Computed values

orthorhombic divanadium phosphide in Pnma by PBEsol+DMFT at 600 K with a fixed double counting -> magnetic-ion character at the poorer band edge in DMFT, set to 0 if gapless or if a wide band determines the gap 0.0 %
tetragonal CdHgS₂ in P4̄m2 by PBE (remark: doubtful: it includes the strain energy of another functional's geometry) -> mixing energy relative to HgS and CdS in the F4̄3m structure 3.407 meV atom⁻¹
orthorhombic C₂I in Pmma by r2SCAN -> volume per atom 20.5 A^3/atom
monoclinic Na₂CdO₂ in P2₁/c by r2SCAN -> formation energy from the elements -1.35 eV atom⁻¹
rhombohedral BaCdTi₂O₆ in R3̄ by r2SCAN -> net magnetization 0.00 Bohr magnetons per atom
cubic BaMgHfTiO₆ in F4̄3m by PBEsol -> frequency of the lowest Γ-point optical mode (negative values denote imaginary frequencies) -244.9 cm^-1
tetragonal HfRu₃B in P4/mbm by r2SCAN -> computed band gap 0.00 eV
trigonal WMoBr₆ in P3̄1m by r2SCAN+U+rVV10 -> computed min. direct gap 3.30 eV
tetragonal BaZn₄SiAs₂ in P4/mmm by r2SCAN -> shear modulus G 28 GPa, E-modulus 73 GPa
tetragonal La₂MgGa₂ in P4/mbm by r2SCAN -> volume per atom 27.2 A^3/atom
tetragonal Li₂AgAsSe₄ in I4̄2m by PBEsol -> ρ_calc 4.54 g/cc
tetragonal Sr₄CrRuTc₂O₁₂ in P4/m by r2SCAN+U -> computed band gap 0.08 eV
YP2O6F in I-42d by r2SCAN -> ρ_calc 2.84 g/cc, E_coh 5.85 eV atom⁻¹
cubic K₃Sc₂V₃O₁₂ in P2₁3 by r2SCAN -> volume per atom 15.8 A^3/atom
tetragonal Mn₂SeS in P4/nmm by r2SCAN -> mh* along the heaviest direction 2.12 m₀, energy separation to the next band at the valence band maximum 0.13 eV, smallest splitting between the lowest and next conduction bands near the conduction band minimum 0.00 eV, minimum energy spacing between the highest and second-highest valence bands near the band edge 0.07 eV
monoclinic Ni₄SiGe₃ in Pm by WC (remark: doubtful: it includes the strain energy of another functional's geometry) -> formation energy from the elements -0.40 eV atom⁻¹
cubic Co₃Te₄ in Fd3̄m by MACE-MPA-0 (machine-learned potential) -> Voigt–Reuss–Hill shear modulus 43.28 GPa, isotropic Young's modulus in the Voigt–Reuss–Hill (VRH) scheme 112.0 GPa, c11 160.9 GPa, c12 55.20 GPa, c44 37.86 GPa, Poisson's ratio νH in the Hill approximation 0.294
monoclinic PSeCl in P2₁/c by an optimally tuned hybrid (PBE-based) -> tuned short-range exact-exchange mixing parameter 30.5 %, spread of the Wannier function used for tuning 2.35 Å²
rock-salt hafnium mononitride(0 0 1) surface in Fm3̄m, 9.0-Å-thick slab by PBE (remark: doubtful: it includes the strain energy of another functional's geometry) -> specific surface energy 1.65 J/m²
monoclinic Cs₂VSbO₆ in P2₁/m by r2SCAN -> formation energy from the elements -2.17 eV atom⁻¹
hexagonal molybdenum phosphide in P6̄m2, +4.5% (101̄0) biaxial strain by PBEsol (remark: without LO-TO splitting) -> highest-frequency Γ mode without LO–TO splitting 372 cm^-1; vs measured: unstrained MoP (P-6m2): highest zone-centre phonon = 409 cm⁻¹ (single crystal, Raman at room temperature)
bismuth(III) telluride, 2D form, bilayer, 180° twist, Te on top of Te by PBE+D3(BJ) -> binding energy per unit area between the two layers 0.225 J/m²
rhombohedral BaTiO3 in R3m, -3% uniaxial strain along [0001] by HSE06 -> computed band gap 3.47 eV; vs measured: unstrained BaTiO3 (tetragonal, P4mm): band gap = 3.2 eV (approximate)
orthorhombic BOCl in Pca2₁, nonmagnetic calculation by r2SCAN+rVV10 -> shear modulus G 40.6 GPa, E-modulus 99.5 GPa